DFT-HSE06 gives In substituting for Bi in Zr2BiAs in P63/mmc (1 in 8) a density of electronic states g(E) within roughly 0.4 eV on either side of the Fermi level of 0.365 states/eV per atom.

DFT-r2SCAN gives Ra2Sr4NiPdO10 in C2/m (remark: doubtful) a density of electronic states g(E) within roughly 0.4 eV on either side of the Fermi level of 0.581 states/eV per atom.

r2SCAN+SOC gives Hf3Nb3Pd2 in Immm a density of electronic states g(E) within roughly 0.4 eV on either side of the Fermi level of 0.831 states/eV per atom.

DFT-HSE06 predicts that a neutral V_{Mg} center (site 7 of 7) in Mg14GaSn in Amm2 (32 atoms/cell) has a density of electronic states g(E) within roughly 0.4 eV on either side of the Fermi level of 0.332 states/eV per atom.

DFT-PBEsol gives Nb8CuNi3Pt12 in R-3m a density of electronic states g(E) within roughly 0.4 eV on either side of the Fermi level of 1.073 states/eV per atom.

DFT-PBEsol gives a Pb_{Mg} center in MgRh2 in Fd-3m (6.25% Pb-doped) a density of electronic states g(E) within roughly 0.4 eV on either side of the Fermi level of 1.057 states/eV per atom.

BEEF-vdW gives PtNi in R-3m (↑↓↑↓ spin stacking of (11-20) planes) a density of electronic states g(E) within roughly 0.4 eV on either side of the Fermi level of 1.789 states/eV per atom and a highest spin moment of any atom of 0.458 μB. When Ni0.5Pt0.5 (alloy, Fm-3m) is measured, the ordered moment is 0.28 μB (for Ni, magnetic diffuse neutron scattering).

DFT-PBEsol gives ZrSc7Sb4 in I-42m a density of electronic states g(E) within roughly 0.4 eV on either side of the Fermi level of 0.849 states/eV per atom.

DFT-r2SCAN gives Ti3NbGe8 in C222 a density of electronic states g(E) within roughly 0.4 eV on either side of the Fermi level of 0.310 states/eV per atom.

mBEEF gives CoGe2 in Cmce a density of electronic states g(E) within roughly 0.4 eV on either side of the Fermi level of 0.407 states/eV per atom.

DFT-r2SCAN predicts that a neutral As_{Ta} center in Ba2TaAs3 in Cmcm (24 atoms/cell) has a density of electronic states g(E) within roughly 0.4 eV on either side of the Fermi level of 0.230 states/eV per atom.

DFT-PBEsol gives CaZrN2 in Imma a density of electronic states g(E) within roughly 0.4 eV on either side of the Fermi level of 0.135 states/eV per atom.

DFT-r2SCAN gives Ti2MoRuN2 in Imm2 a density of electronic states g(E) within roughly 0.4 eV on either side of the Fermi level of 0.585 states/eV per atom.

DFT-r2SCAN predicts that ScAgAl in Amm2 (remark: doubtful: the cell's symmetry or starting geometry may have kept it from a lower structure) has a density of electronic states g(E) within roughly 0.4 eV on either side of the Fermi level of 0.638 states/eV per atom and a highest phonon frequency at q = 0 for the cell used in the calculation of 310.0 cm⁻¹.

SCAN+rVV10 gives Mg2Ni10As3P in C2 a density of electronic states g(E) within roughly 0.4 eV on either side of the Fermi level of 0.581 states/eV per atom.

r2SCAN-L predicts that TiTa5C6 in P-3m1 has a density of electronic states g(E) within roughly 0.4 eV on either side of the Fermi level of 0.312 states/eV per atom.

HSE12s gives a P_{S} center (site 1 of 8) in Hf2ZrNbS8 in P3m1 (1-in-24 replacement) a density of electronic states g(E) within roughly 0.4 eV on either side of the Fermi level of 0.239 states/eV per atom.

DFT-r2SCAN gives Ta7TiAu4 in I4mm a density of electronic states g(E) within roughly 0.4 eV on either side of the Fermi level of 0.803 states/eV per atom.

r2SCAN+rVV10 predicts that Ag3AsSe4 in P-43m has a density of electronic states g(E) within roughly 0.4 eV on either side of the Fermi level of 0.385 states/eV per atom.

DFT-r2SCAN predicts that Zr2Sn in Pnma has a density of electronic states g(E) within roughly 0.4 eV on either side of the Fermi level of 0.805 states/eV per atom and a total-energy difference E − E_I4/mcm of -25.95 meV/atom.

r2SCAN+rVV10 predicts that GeSe in P63/mmc has a density of electronic states g(E) within roughly 0.4 eV on either side of the Fermi level of 0.188 states/eV per atom.

r2SCAN+rVV10 predicts that Cr3WSb8 in P422 (-2.4% biaxial strain in the (110) plane) has a density of electronic states g(E) within roughly 0.4 eV on either side of the Fermi level of 0.502 states/eV per atom, a spin polarisation near the Fermi level of 23.01 %, a highest spin moment of any atom of 3.667 μB, an energy difference ΔE with respect to the unstrained lattice of 12.56 meV/atom and an average in-plane stress (tensile positive) of -4.037 GPa.

DFT-r2SCAN gives Fe6PdPt3Ni4 in P1 a density of electronic states g(E) within roughly 0.4 eV on either side of the Fermi level of 0.722 states/eV per atom, a spin polarisation near the Fermi level of -62.65 %, a highest spin moment of any atom of 3.168 μB and a ΔH_mix relative to Fe3Pt2Ni2 (C2/m) and Fe3Pd2Ni2 (C2/m) of -1.58 meV/atom.

DFT-HSE06 gives a neutral C_{i} center in Y4GeBiSe2 in P2/m (32 atoms/cell) a density of electronic states g(E) within roughly 0.4 eV on either side of the Fermi level of 0.250 states/eV per atom.